crystal  symmetry  system  experiment  method  calculated band gap [eV]
tetragonal ordered AlAs0.5Sb0.5  P-4m2  pressurized to 4 GPa  -  PBE0  1.96
orthorhombic CsNaTe  Pnma  -  -  G0W0 with spin-orbit coupling  3.73
BaPdS2  Cmcm  -  -  HSE06  1.19
tetragonal CdMn4O5  I-4  -  -  PBE+U  0.48
rhombohedral ordered Ba0.5Sr0.5O  R-3m  -  -  HSE06  4.20
Al4AsP3  P-43m  on the lattice of Ga4AsP3  -  r2SCAN  1.64
orthorhombic Cs2PbO3  Cmcm  -  -  HSEsol  3.02
tetragonal ordered Ca0.5Sr0.5HfO3  P4/mmm  -  -  LDA  3.55
Si4BC5  I-4  -  -  r2SCAN  0.00
orthorhombic Sr5Hg7Ti12O36  Imm2  -  -  HSE06  3.40
(11-20)-oriented rhombohedral ordered Mg0.5Hg0.5Te surface  R3m  slab thickness = 4.6 Å  -  r2SCAN  2.28
orthorhombic BaCuInS3  Cmcm  -  -  HSE06  1.44
rhombohedral UON  R-3m  -  -  HSE06  1.27
Ba2N  R-3m  +1.2% biaxial strain in the (0001) plane  unstrained Ba2N (R-3m): band gap 0 eV (metallic, no gap)  r2SCAN+D4  0.00
Pb2CaTa3O9  P4/mmm  -  -  PBEsol  0.00
(110)-oriented zinc-blende GaP surface  F-43m  slab thickness = 7.7 Å  bulk GaP (F-43m): band gap 2.26 eV (300 K)  HSE06@PBE  1.86